First-principles data

## NaNbO3 in Pmc21
DFT (r2SCAN) results
crystallographic density Dx: 4.58 g/cm^3
E_compound − E_competing phases: -49 meV per atom
cohesive energy (E_coh): 5.95 eV/atom
observed: NaNbO3 (orthorhombic, Pbcm): density 4.55 g/cm³

## BHf3Pb in Pm-3m, cubic
DFT (PBEsol) results
ΔHf: -0.29 eV/atom

## CsCl-type AgLi in Pm-3m, cubic
WC results
remark: doubtful
mean Fermi velocity ⟨vF⟩: 8.984 10⁵ m/s

## Cu2Cd Laves phase in P63/mmc, (10-10) surface
learned potential, on a structure that it relaxed and DFT didn't results
E_ads(H) from an ML potential on its own relaxed geometry without DFT relaxation: -0.15 eV
E_ads of CH3 (MLIP energy and geometry, no DFT relaxation): 1.01 eV
H adsorption energy minus CH3 adsorption energy from a machine-learned potential (geometry optimised with that potential, not DFT): -1.15 eV

## MnRh2Se4 in Fd-3m, cubic
DFT (r2SCAN) results
crystallographic density Dx: 6.59 g/cm^3
cohesive energy (E_coh): 4.10 eV/atom

## half-Heusler PtSbSc in F-43m, cubic
r²SCAN, of the electrons alone, at long wavelengths results
refractive index n: 4.000
double refraction: 0.000

## CdF4Sn in Aem2, orthorhombic
r²SCAN, at 0 K, by one route results
spontaneous polarisation: 44.9 μC/cm2

## β-GaS, 2D form, 1 monolayer
vdW-DF2 results
cleavage energy: 0.25 J/m2

## BF4Rb in R3m, rhombohedral
DFT (r2SCAN) results
remark: without LO-TO splitting
maximum zone-center phonon frequency (no LO-TO splitting): 1057 cm⁻¹

## ZrSCl in Cmcm
r²SCAN+rVV10 results
smallest principal value of ħω_p: 0.22 eV
flat-surface absorptance averaged over the solar spectrum: 57 %
plasmonic quality factor −ε1/ε2 at 633 nm: 0.00
reflectivity R(λ = 633 nm): 40 %

## 2H delafossite CuGaO2
DFT (PBEsol) results
unit cell dimension a: 2.969 Å
unit-cell parameter c: 11.42 Å
crystallographic density Dx: 6.294 g/cm^3
average nearest-neighbor distance: 1.880 Å
observed: CuGaO2 (R-3m): density 6.034 g/cm³ (X-ray)

## MnAgAu in Pnma
DFT (r2SCAN) results
ΔHf: -0.17 eV/atom

## GaInN3Sc in I4mm, tetragonal
DFT (r2SCAN) results
crystallographic density Dx: 6.628 g/cm^3
average nearest-neighbor distance: 2.123 Å
unit cell dimension a: 3.200 Å
unit-cell parameter c: 13.29 Å
mean distance d_avg of the 6 nearest atoms from the Ga site: 2.212 Å

## K2Li2S4Ti in Ibam, orthorhombic
HSEsol results
calculated minimum direct band gap: 3.42 eV
crystallographic density Dx: 2.20 g/cm^3
E_compound − E_competing phases: -7 meV per atom

## BaFPdSb in P4/nmm, tetragonal
DFT (r2SCAN) results
calculated energy gap: 0.00 eV

## PX-phase O3PbTi
DFT (PBE) results
magnetic moment: 0.00 μB/atom

## AuSn2(001) slab in I4/mmm, tetragonal, film thickness 6.5 Å
DFT (LDA) results
mean density of states in a window of roughly ±0.2 eV centred on EF: 0.498 states/eV per atom

## AsGa, uniaxial strain ∥ [110]: -2.4%
bond-order (force field) results
wavenumber of the lowest-lying optical phonon at the Brillouin zone centre (negative if imaginary): 308.4 cm⁻¹

## Na3Li5Si2O8 in Cc
DFT (r2SCAN) results
electronic part of the relative permittivity (εel): 2.46
lowest optic-mode frequency ω_opt,min: 73 cm⁻¹
max. Gamma-point phonon frequency (incl. LO/TO splitting): 1000 cm⁻¹
reciprocal effective permittivity for polarons (1/ε∞ − 1/ε0): 0.284

## YSi in Pnma
a learned potential, quasi-harmonic to first order, on a structure that the potential relaxed and DFT didn't results
αc (300 K, MLIP): 7.6 ppm/°C

## rhombohedral CsF3Pb
G₀W₀@r²SCAN (with r²SCAN's spin-orbit coupling added) results
minimum vertical band gap from one-shot GW with spin-orbit coupling: 5.23 eV
calculated offset of the smallest direct gap above the band gap in G0W0 with SOC: 0.02 eV

## B2 LuAu in Pm-3m, +1.5% biaxial strain in the (001) plane
CHGNet 0.3.0 (machine-learned potential) results
atomic volume: 22.2 Å^3/atom
observed: unstrained LuAu (Pm-3m): volume 21.35 Å³/atom (diffraction)

## beta′-RuTa
DFT (r2SCAN) results
atomic volume: 15.7 Å^3/atom
observed: volume 15.37 Å³/atom (diffraction)

## rock-salt InSb in Fm-3m, cubic
DFT (PBE) results
ΔHf: 0.02 eV/atom
observed: InSb (zincblende, F-43m): formation enthalpy -30.5 kJ/mol (300 K)